1. α-quartz silicon dioxide, C$_{Si}$–Mg$_{Si}$ pair: r²SCAN (remark: C_Si–Mg_Si can rearrange into a lower defect) trap level E$_{t}$ − E$_{v}$ (-/0) 1.63 eV, trap level E$_{t}$ − E$_{v}$ (2-/-) 2.49 eV
2. cassiterite (stannic oxide): PBEsol lowest zone-center optical phonon frequency (negative if imaginary) 102.8 cm-1, κ$_{l}$,avg (300 K) 38.44 W/(m·K), lattice thermal conductivity perpendicular to the c axis at 300 K 32.10 W/(m·K), lattice thermal conductivity parallel to c (300 K) 51.13 W/(m·K), κ$_{l}$,avg (300 K, no isotope scattering) 40.56 W/(m·K); vs experiment: thermal conductivity 30.3 W/(m K) (ceramic, 311 K, 98% SnO2, bulk density 6.62 g/cm3), thermal conductivity 55 W/(m K) (rutile, in the basal plane), thermal conductivity 98 W/(m K) (along c, 300 K)